Calculated properties

r2SCAN run on C40 titanium disilicide in P6₂22, No. 180, +0.5% uniaxial deformation along [11̄00] finished: atomic volume = 14.0 Å3/atom [measured: unstrained TiSi2 (Fddd): volume = 14.14 Å³/atom (diffraction)]
r2SCAN run on PbMgTeO6 in P42nm finished: atomic volume = 12.0 Å3/atom